## BaPdF6 (space group R-3)
r²SCAN results
hydrostatic pressure coefficient of the energy gap: -24.0 meV/GPa
theoretical bandgap volume deformation potential αV: 0.56 eV
theoretical rate of change of the minimum vertical gap with the natural logarithm of volume: 0.35 eV
B: 23.2 GPa

## Y2CrO6 (space group I-42m)
r²SCAN results
hydrostatic pressure coefficient of the energy gap: -1.2 meV/GPa
theoretical bandgap volume deformation potential αV: 0.16 eV
theoretical rate of change of the minimum vertical gap with the natural logarithm of volume: 1.49 eV
B: 134 GPa

## orthorhombic Sb2Se3
r2SCAN+rVV10 results
hydrostatic pressure coefficient of the energy gap: -26.5 meV/GPa
theoretical bandgap volume deformation potential αV: 0.64 eV
theoretical rate of change of the minimum vertical gap with the natural logarithm of volume: 0.86 eV
B: 23.9 GPa
lab value: pressure slope of the gap -140 meV/GPa, bulk modulus 32.7 GPa (powder, pressure-volume equation of state)

## BaPtTeO6 (space group P312)
r²SCAN results
hydrostatic pressure coefficient of the energy gap: 27.8 meV/GPa
theoretical bandgap volume deformation potential αV: -2.70 eV
theoretical rate of change of the minimum vertical gap with the natural logarithm of volume: -2.97 eV
B: 97.3 GPa

## Sr2ZnRhO6 (space group P21/c)
r²SCAN results
hydrostatic pressure coefficient of the energy gap: 4.4 meV/GPa
theoretical bandgap volume deformation potential αV: -0.63 eV
theoretical rate of change of the minimum vertical gap with the natural logarithm of volume: -0.63 eV
logarithmic derivative of the magnetic moment with respect to volume: 0.16
B: 144 GPa

## Ca2MgSbAs (space group Cmc21)
r2SCAN+rVV10 results
hydrostatic pressure coefficient of the energy gap: -24.5 meV/GPa
theoretical bandgap volume deformation potential αV: 1.07 eV
theoretical rate of change of the minimum vertical gap with the natural logarithm of volume: 0.68 eV
B: 43.5 GPa

## wurtzite ZnTe
r2SCAN+rVV10 results
hydrostatic pressure coefficient of the energy gap: 97.6 meV/GPa
theoretical bandgap volume deformation potential αV: -5.07 eV
theoretical rate of change of the minimum vertical gap with the natural logarithm of volume: -5.07 eV
B: 51.9 GPa
lab value: ZnTe (F-43m): pressure slope of the gap 83 meV/GPa (direct); ZnTe (cubic ZnS type, F-43m): bulk modulus 51 GPa (mean cation polyhedral modulus, equals crystal's by symmetry)

## BPN3H9 (space group P21/c)
r2SCAN+rVV10 results
hydrostatic pressure coefficient of the energy gap: 161 meV/GPa
theoretical bandgap volume deformation potential αV: -1.81 eV
theoretical rate of change of the minimum vertical gap with the natural logarithm of volume: -2.03 eV
B: 11.3 GPa

## CoC8O4F4·4H2O (space group P-1)
r2SCAN+U+rVV10 results
hydrostatic pressure coefficient of the energy gap: -175 meV/GPa
theoretical bandgap volume deformation potential αV: 3.99 eV
theoretical rate of change of the minimum vertical gap with the natural logarithm of volume: 4.41 eV
logarithmic derivative of the magnetic moment with respect to volume: -0.01
B: 22.9 GPa

## LaCdPO (space group R-3m)
r²SCAN results
hydrostatic pressure coefficient of the energy gap: 22.3 meV/GPa
theoretical bandgap volume deformation potential αV: -1.90 eV
theoretical rate of change of the minimum vertical gap with the natural logarithm of volume: -2.13 eV
B: 85.2 GPa

## CsAuO (space group I4/mmm)
r2SCAN+rVV10 results
hydrostatic pressure coefficient of the energy gap: -37.3 meV/GPa
theoretical bandgap volume deformation potential αV: 1.11 eV
theoretical rate of change of the minimum vertical gap with the natural logarithm of volume: 0.90 eV
B: 29.7 GPa

## SrLa2SnO6 (space group R3)
r²SCAN results
hydrostatic pressure coefficient of the energy gap: 58.8 meV/GPa
theoretical bandgap volume deformation potential αV: -5.60 eV
theoretical rate of change of the minimum vertical gap with the natural logarithm of volume: -6.30 eV
B: 95.2 GPa

## GdVO3 (space group Pc)
r2SCAN+U results
hydrostatic pressure coefficient of the energy gap: -29.8 meV/GPa
theoretical bandgap volume deformation potential αV: 3.96 eV
theoretical rate of change of the minimum vertical gap with the natural logarithm of volume: 4.00 eV
logarithmic derivative of the magnetic moment with respect to volume: 0.12
B: 133 GPa

## K3ErSi3O8(OH)2 (space group Pnma)
r²SCAN results
remark: 4f levels left out
hydrostatic pressure coefficient of the energy gap: 118 meV/GPa
theoretical bandgap volume deformation potential αV: -6.20 eV
theoretical rate of change of the minimum vertical gap with the natural logarithm of volume: -6.20 eV
B: 52.7 GPa

## BeTe (space group F-43m)
r²SCAN results
hydrostatic pressure coefficient of the energy gap: -40.2 meV/GPa
theoretical bandgap volume deformation potential αV: 2.39 eV
theoretical rate of change of the minimum vertical gap with the natural logarithm of volume: 0.95 eV
B: 59.3 GPa
lab value: bulk modulus 66.8 GPa

## RbBiS2 (space group R-3m)
r2SCAN+rVV10 results
hydrostatic pressure coefficient of the energy gap: 42.4 meV/GPa
theoretical bandgap volume deformation potential αV: -1.88 eV
theoretical rate of change of the minimum vertical gap with the natural logarithm of volume: -0.43 eV
B: 44.3 GPa

## K4MnCl6 (space group Im-3m)
r2SCAN+U+rVV10 results
hydrostatic pressure coefficient of the energy gap: 110 meV/GPa
theoretical bandgap volume deformation potential αV: -1.69 eV
theoretical rate of change of the minimum vertical gap with the natural logarithm of volume: -2.15 eV
logarithmic derivative of the magnetic moment with respect to volume: 0.01
B: 15.5 GPa

## AgSb2O6 (space group C2/m)
r²SCAN results
hydrostatic pressure coefficient of the energy gap: -11.4 meV/GPa
theoretical bandgap volume deformation potential αV: 1.13 eV
theoretical rate of change of the minimum vertical gap with the natural logarithm of volume: 0.72 eV
logarithmic derivative of the magnetic moment with respect to volume: -0.31
B: 98.7 GPa

## PdRe2O8 (space group P-3)
r2SCAN+rVV10 results
hydrostatic pressure coefficient of the energy gap: -111 meV/GPa
theoretical bandgap volume deformation potential αV: 2.14 eV
theoretical rate of change of the minimum vertical gap with the natural logarithm of volume: 0.38 eV
logarithmic derivative of the magnetic moment with respect to volume: 0.08
B: 19.3 GPa

## MoO3 (space group Pc)
r2SCAN+rVV10 results
hydrostatic pressure coefficient of the energy gap: 24.3 meV/GPa
theoretical bandgap volume deformation potential αV: -0.97 eV
theoretical rate of change of the minimum vertical gap with the natural logarithm of volume: -1.78 eV
B: 40.0 GPa

## CaBiO3 (space group C2/c)
r²SCAN results
hydrostatic pressure coefficient of the energy gap: 7.6 meV/GPa
theoretical bandgap volume deformation potential αV: -0.92 eV
theoretical rate of change of the minimum vertical gap with the natural logarithm of volume: -1.36 eV
B: 120 GPa

## C12H8Cl3NO2S (space group P-1)
r2SCAN+rVV10 results
hydrostatic pressure coefficient of the energy gap: -80.9 meV/GPa
theoretical bandgap volume deformation potential αV: 0.84 eV
theoretical rate of change of the minimum vertical gap with the natural logarithm of volume: 0.98 eV
B: 10.4 GPa

## Hf2TiPd4Sb4 (space group I-42m)
r²SCAN results
hydrostatic pressure coefficient of the energy gap: 10.5 meV/GPa
theoretical bandgap volume deformation potential αV: -1.21 eV
theoretical rate of change of the minimum vertical gap with the natural logarithm of volume: -1.18 eV
B: 116 GPa

## HgCdTe2 (space group P-4m2)
r2SCAN+rVV10 results
hydrostatic pressure coefficient of the energy gap: 63.1 meV/GPa
theoretical bandgap volume deformation potential αV: -2.71 eV
theoretical rate of change of the minimum vertical gap with the natural logarithm of volume: -2.71 eV
B: 43.0 GPa